Computed values

BaGa(BO3)F2 (P63/m, No. 176), S incorporated on the F sublattice
functional: r2SCAN with HSE06 band edges
remark: further charges may be stable
unpaired electrons (charge +3): 0.00
unpaired electrons (charge +1): 0.00
unpaired electrons (charge 0): 1
unpaired electrons (charge -1): 0.00

LiTi2N3 (Immm, No. 71)
functional: r²SCAN
mean electron mass: 0.45 electron masses

LaAcN2 (R-3m, No. 166)
functional: r²SCAN
field gradient Vzz (N): 0.008 ×10²¹ V/m²
field gradient's asymmetry (N): 0.00
quadrupole coupling size (N): 0.0037 MHz
highest NQR line (N): 0.0028 MHz

ordered Ga0.875Al0.125P (F-43m, No. 216)
functional: r²SCAN
remark: signs depend on the cell's orientation
piezoelectric strain coefficient (d14): 1.7 pC/N

MnN2Se2 (P-3m1, No. 164)
functional: PBEsol+DMFT
largest lasting moment of a d shell in the paramagnet: 3.362 μB
largest instantaneous moment of a d shell: 3.577 μB

Ni5O8 (C2/m, No. 12), 300 K
functional: r2SCAN+U
cubic forces at classical thermal displacements percent of harmonic: 13
four phonon percent of heat carrying phonons scattering: 3
tunnelling percent of conductivity: 1

Au2InSn3 (Ibam, No. 72)
functional: r²SCAN
interband ε2 (0.5 eV): 104
interband ε2 (0.75 eV): 78
interband ε2 (1 eV): 62
interband ε2 (1.25 eV): 49
interband ε2 (1.5 eV): 30
interband ε2 (2 eV): 18

BaSrInSbO6 (F-43m)
functional: r²SCAN
nearest neighbours (Sb–O): 1.98 Å
nearest neighbours (In–O): 2.13 Å
nearest neighbours (Ba–O): 2.91 Å
nearest neighbours (Sr–O): 2.91 Å

Sr2MgAg3Zn4 (P-4m2, No. 115)
functional: r²SCAN
resistivity times mean free path along worst axis: 20.1 ×10⁻¹⁶ Ω m²

Ba3GeS5 (I4/mcm, No. 140)
functional: r2SCAN+rVV10
electron density of states mass: 0.59 m_e
effective density of conduction states at 300 K: 1.1e+19 per cm³
distance to the next conduction band: 0.31 eV
hole mass: 0.82 m_e
hole density of states mass: 0.87 m_e
effective density of valence states at 300 K: 2e+19 per cm³

Ca3AlN (Pm-3m, No. 221), in the unit cell of Ca3GaN
functional: HSE06
calculated band gap: 0.00 eV

CdAl2Te2Se2 (P1, No. 1)
functional: r2SCAN+rVV10
energy above hull: 18 meV/atom
cohesive energy: 3.49 eV/atom
density: 4.75 g/cm³
formation energy with spin-orbit coupling: -0.734 eV/atom

(VxMn1−x)2O5 (x = 0.875) (Pmmn, No. 59), random substitutional alloy
functional: r2SCAN+rVV10
mixing energy: 4.5 meV/atom
interaction parameter: 0.146 eV per shared site
density: 3.53 g/cm³

Sr4Pt3Si (Pmm2)
functional: r²SCAN
shear modulus: 20.2 GPa
Young's modulus: 53.3 GPa
Poisson ratio: 0.32
density: 7.26 g/cm³
hydrostatic bulk modulus: 48.7 GPa
universal anisotropy index: 0.17

HfZrTi2As2 (I4mm), at 10 GPa
functional: MACE-MPA-0 (machine-learned potential)
lowest optical phonon at the zone centre (negative if imaginary): 113.7 cm⁻¹

Nd2US5 (Pnma, No. 62)
functional: r²SCAN
elastic constant (C11): 112 GPa
elastic constant (C12): 54.9 GPa
elastic constant (C13): 47.0 GPa
elastic constant (C22): 153 GPa
elastic constant (C23): 50.8 GPa
elastic constant (C33): 130 GPa

ordered In0.5Al0.5Se (C2/c, No. 15), (100) face, 12.0 Å slab
functional: LDA
remark: doubtful: it includes the strain energy of another functional's geometry
surface energy: 0.17 J/m²

TeSe (P1, No. 1), free holes
functional: HSE06 + spin-orbit coupling
Seebeck coefficient at 600 K (doping 1e+18 per cm³): 594 μV/K
Seebeck coefficient at 600 K (doping 1e+19 per cm³): 398 μV/K
Seebeck coefficient at 600 K (doping 1e+20 per cm³): 223 μV/K
Seebeck coefficient at 600 K (doping 1e+21 per cm³): 81 μV/K

bilayer of PtTe2
functional: r2SCAN+rVV10
normal stiffness: 91.3 GPa/nm
shear stiffness: 64.1 GPa/nm
gap between the layers' outermost nuclei: 2.61 Å

MgPbS2 (R-3m, No. 166), (11-20) face, 3.9 Å slab
functional: HSE06
surface electron affinity: 2.38 eV

Pt3Sn2Sb (Cmcm, No. 63), 119Sn Mössbauer resonance
functional: r²SCAN
isomer shift against CaSnO3 or SnO2 (Sn): 1.76 mm/s
quadrupole splitting (Sn): -0.57 mm/s
field gradient Vzz (Sn): 6.90 ×10²¹ V/m²
field gradient's asymmetry (Sn): 0.13

Ca3Al2Si4 (C2/m, No. 12)
functional: r²SCAN
field gradient Vzz (Al): 1.65 ×10²¹ V/m²
field gradient's asymmetry (Al): 0.64
quadrupole coupling size (Al): 5.85 MHz
highest NQR line (Al): 1.64 MHz

Rb2C6O4Br2·2H2O (P21/c)
functional: r2SCAN+rVV10
remark: without LO-TO splitting
top optical phonon: 3644 cm⁻¹

FePdSi (P4/nmm, No. 129)
functional: r²SCAN
states at the Fermi level: 0.23 per eV per atom

wurtzite BeO
functional: rVV10
isotropic shear modulus: 155 GPa
isotropic Young's modulus: 374 GPa
isotropic Poisson's ratio: 0.203
elastic constant C11: 432 GPa
elastic constant C12: 116 GPa
elastic constant C13: 81.2 GPa
expt.: shear modulus = 161.8 GPa (bromellite, ultrasonic), Young's modulus = 345 GPa (sintered ceramic), Poisson's ratio = 0.26 (ceramic), C11 = 460 GPa (from X-ray data), C12 = 126.5 GPa (single crystal, 300 K), C13 = 88.5 GPa (hexagonal)

C22H18Cl2N2Pd (P-1)
functional: r2SCAN+rVV10
electron density of states mass: 14 m_e
effective density of conduction states at 300 K: 1.4e+21 per cm³
distance to the next conduction band: 0.17 eV
hole mass: 19 m_e
hole density of states mass: 13 m_e
effective density of valence states at 300 K: 1.2e+21 per cm³

α-Al2O3 (R-3c, No. 167), vacant Al site next to C incorporated on the Al sublattice
functional: PBE0
remark: C_Al–v_Al(-5) may not be converged; the host may rearrange around C_Al–v_Al(-7); C_Al–v_Al(-7) may not be converged
transition level above valence band (-5/-7): 7.49 eV

Ba2CaUO6 (P21/c, No. 14), neutral Ba antisite on the U site, supercell of 40 atoms
functional: r²SCAN
remark: doubtful
calculated widest gap near the Fermi level: 0.778 eV

tetragonal In(110)/trigonal SrMg2Bi2(10-11)
functional: r2SCAN+rVV10
shortest distance across: 2.94 Å
interface dipole: 0.540 eV

TaRh (Pmma, No. 51)
functional: HSE06
remark: doubtful: it includes the strain energy of another functional's geometry
energy of formation: -0.61 eV per atom

Au5SiSb (P4/mmm, No. 123)
functional: r²SCAN
volume: 18.8 Å³ per atom

wurtzite ZnO (P63mc), Ag on Zn's site next to interstitial Li
functional: HSE06
remark: shallow levels aren't counted
highest stable charge: 1 e
lowest stable charge: 0 e